First-principles data

Cr-site Ni (NiCr) in WCr2 (space group Fd-3m) (1 of 16 replaced) was studied in BLYP, where its N(E) within ~0.4 eV of EF equals 1.232 states/eV per atom.
Within r2SCAN+rVV10 shifted to the HSE06 gap, KPtPaSe3 (space group Cmcm) is found to have a calculated E_onset − Eg of 0.26 eV, a direct contribution to the absorption coefficient at 589 nm of 10 per μm and a maximum theoretical PV efficiency for a 0.5-micrometer-thick absorber (direct absorption only) of 25.7 %.
La3Re5O22 (space group R-3) was studied in r2SCAN0, where its high-frequency relative permittivity equals 3.20, its wavenumber of the lowest optical phonon at the Γ point equals -68 cm⁻¹ and its highest phonon frequency at Γ with the non-analytical term correction equals 1149 cm⁻¹.
the junction between Si1−xGex (x = 0.125) and Si1−xSnx (x = 0.125), (001) orientation, at the in-plane lattice constant of Ge was studied in HSE06+SOC, where its calculated bandgap of Si0.875Ge0.125 equals 0.494 eV.
C9H7NO4Zn (space group C2/c) was studied in r2SCAN+rVV10, where its stiffness matrix element C46 equals 6.8 GPa.
P-type conduction in ordered MgTe0.75Se0.25 (space group R3m) was studied in r2SCAN+SOC, where its absolute Seebeck coefficient S(T = 300 K) at doping level N = 1e+18 cm⁻³ equals 456 uV/K, its absolute Seebeck coefficient S(T = 300 K) at doping level N = 1e+19 cm⁻³ equals 260 uV/K, its absolute Seebeck coefficient S(T = 300 K) at doping level N = 1e+20 cm⁻³ equals 87 uV/K and its absolute Seebeck coefficient S(T = 300 K) at doping level N = 1e+21 cm⁻³ equals 49 uV/K.
Within PET-OMat-S+D3(BJ) (machine-learned potential), Li2AcGaSe3S (space group Cm) is found to have an average volume per atom of 22.1 Å³ per atom.
FeMn4In5 (space group P4/mmm) was studied in PBEsol, where its average volume per atom equals 16.2 Å³ per atom.
Within the Hubbard-I limit (on PBEsol, with multiplets scaled to measurement), NdTiNbO6 (space group P3) is found to have a valence of the f ion in the Hubbard-I limit of 3 and a valence-band-to-f charge-transfer energy in the Hubbard-I approximation of 5.4 eV.
In experiments on Tl2S (R-3), the formation enthalpy is -22.7 kcal/mol (298 K). Tl2S (space group R3) was studied in r2SCAN+rVV10, corrected for spin-orbit coupling, where its ΔEf equals -0.35 eV/atom.
Within r2SCAN+rVV10, Mn5CP2 (space group C2/m) (remark: the magnetic order is undecided) is found to have a largest atom-resolved magnetic moment of 3.08 μB, a magnetization of 1.60 T, an absolute value of the spin polarization at EF of 21 % and a ferromagnetic stabilization energy relative to the lowest competing magnetic order of 4 meV per magnetic atom.
BaAu2AsSe4 (space group I222) was studied in r2SCAN+rVV10, where its elastic shear modulus equals 5.9 GPa, its elastic modulus (E) equals 16.8 GPa, its Poisson coefficient equals 0.41, its calculated density equals 6.94 g/cm^3, its bulk modulus equals 32.6 GPa and its universal elastic anisotropy index equals 12.
LaIrCuAl5 (space group Imm2) was studied in r2SCAN, where its Fermi-level density of states g(EF) in the presence of SOC equals 0.32 per eV per atom and its cohesive energy per atom with spin-orbit coupling (SOC) equals 4.66 eV/atom.
Zr3Cu5 (space group C2/c) (compare: mixture) was studied in BEEF-vdW against the same mixture relaxed again, where its reaction energy for formation from competing phases with the BEEF-vdW functional equals 23 meV atom⁻¹.
TiPt2CoGe2 (space group P-6m2) (at 3 GPa) was studied in r2SCAN, where its net magnetic moment μ equals 0.36 μ_B/atom.
Interstitial Cu in Ag7PS6 (space group P213) was studied in r2SCAN with HSE06 band edges (remark: further charges may be stable), where its trap level Et − Ev (-1/+1) equals 1.93 eV and its trap depth Ec − Et (-1/+1) equals 0.04 eV.